{"compound": "rock-salt ScAs", "method": "DFT-r2SCAN", "ΔH_f [eV/atom]": -1.6, "experiment": "formation enthalpy -65.2 kcal/mol (NaCl structure)"}
{"compound": "In1 Sc1 Se3", "space_group": "No. 36", "method": "r2SCAN+rVV10", "ΔH_f [eV/atom]": -1.3}
{"compound": "Al4P3As", "space_group": "R3m", "method": "DFT-r2SCAN", "ΔH_f [eV/atom]": -0.7}
{"compound": "Cu1 Fe2 Ni1", "space_group": "No. 47", "method": "DFT-r2SCAN", "ΔH_f [eV/atom]": 0.0}
{"compound": "Se5 Y2", "space_group": "No. 63", "method": "r2SCAN+rVV10", "ΔH_f [eV/atom]": -1.6}
{"compound": "LuRhO3 perovskite", "method": "DFT-r2SCAN", "ΔH_f [eV/atom]": -2.4, "experiment": "formation enthalpy -1180 kJ/mol (at 298 K, by a solid-electrolyte electrochemical cell)"}
{"compound": "Li3 O8 Pd1 Tl3", "space_group": "No. 166", "method": "DFT-r2SCAN", "ΔH_f [eV/atom]": -1.1}
{"compound": "B3 Ba5 F1 O9", "space_group": "No. 62", "method": "r2SCAN+D4", "ΔH_f [eV/atom]": -3.2}
{"compound": "Be1 Cd4 Te5", "space_group": "No. 82", "method": "r2SCANh", "ΔH_f [eV/atom]": -0.6}
{"compound": "Al1 Cu1 Zn2", "space_group": "No. 119", "method": "r2SCAN+SOC", "ΔH_f [eV/atom]": 0.0}
{"compound": "Ba1 O9 Te1 W2", "space_group": "No. 62", "method": "HSEsol", "ΔH_f [eV/atom]": -2.2}
{"compound": "barium monoferrite (BaFe2S4)", "method": "DFT-r2SCAN", "ΔH_f [eV/atom]": -1.2}
{"compound": "L12 ZrIr3", "space_group": "No. 221", "method": "DFT-r2SCAN", "ΔH_f [eV/atom]": -0.8}
{"compound": "In2 Pd1", "space_group": "No. 140", "method": "BLYP", "ΔH_f [eV/atom]": -0.3}
{"compound": "Ba3 Mo1 O6", "space_group": "No. 148", "method": "r2SCAN+rVV10", "ΔH_f [eV/atom]": -2.8}
{"compound": "Mn8 Rh1", "space_group": "No. 139", "method": "DFT-r2SCAN", "ΔH_f [eV/atom]": -0.1}
{"compound": "Ag1 Br2 Na1", "space_group": "No. 166", "method": "RPA@r2SCAN", "ΔH_f [eV/atom]": -1.2}
{"compound": "Ba2Pt6SnSi", "space_group": "C2/m", "method": "DFT-r2SCAN", "ΔH_f [eV/atom]": -0.8}
{"compound": "Mo1 S4 W1", "space_group": "No. 187", "system": "P-6m2-type order, 50% pairs of dissimilar atoms", "method": "PET-OMAD-S (machine-learned potential)", "remark": "doubtful: it includes the strain energy of another functional's geometry", "ΔH_f [eV/atom]": -0.9}
{"compound": "Bi1 Se2", "space_group": "No. 12", "method": "r2SCAN+rVV10", "ΔH_f [eV/atom]": -0.3}
{"compound": "Cl1 Li1 O4", "space_group": "No. 63", "method": "r2SCAN+rVV10", "ΔH_f [eV/atom]": -0.7, "experiment": "Cl1 Li1 O4 (Pnma): formation enthalpy -381 kJ/mol (298.15 K)"}
{"compound": "Al1 C2 Mo1 Ti2", "space_group": "No. 186", "method": "DFT-PBEsol", "ΔH_f [eV/atom]": -0.7}
{"compound": "Am1 B2 F10 H1", "space_group": "No. 11", "method": "DFT-r2SCAN", "ΔH_f [eV/atom]": -3.1}
{"compound": "RbIn3Br4", "space_group": "Cmmm", "method": "r2SCAN+rVV10", "ΔH_f [eV/atom]": -1.0}
{"compound": "alpha-SrTa2O6", "method": "DFT-HSE06", "ΔH_f [eV/atom]": -3.1}
{"compound": "Sr2CuGa3", "space_group": "P-6m2", "method": "DFT-r2SCAN", "ΔH_f [eV/atom]": -0.4}
{"compound": "Cu12Au3Ga", "space_group": "P4/mmm", "method": "DFT-r2SCAN", "ΔH_f [eV/atom]": -0.1}
{"compound": "Na1 Si2", "space_group": "No. 164", "method": "DFT-r2SCAN", "ΔH_f [eV/atom]": 0.0}
{"compound": "Ca1 Ga2 Se4", "space_group": "No. 97", "method": "DFT-r2SCAN", "ΔH_f [eV/atom]": -1.1}
{"compound": "Bi5 In2 O12", "space_group": "No. 12", "method": "DFT-r2SCAN", "ΔH_f [eV/atom]": -1.3}
{"compound": "Cu2AlGaO4", "space_group": "P-6m2", "method": "AM05", "ΔH_f [eV/atom]": -1.8}
{"compound": "Na3InAs2", "space_group": "Ibam", "method": "r2SCAN+rVV10", "ΔH_f [eV/atom]": -0.5}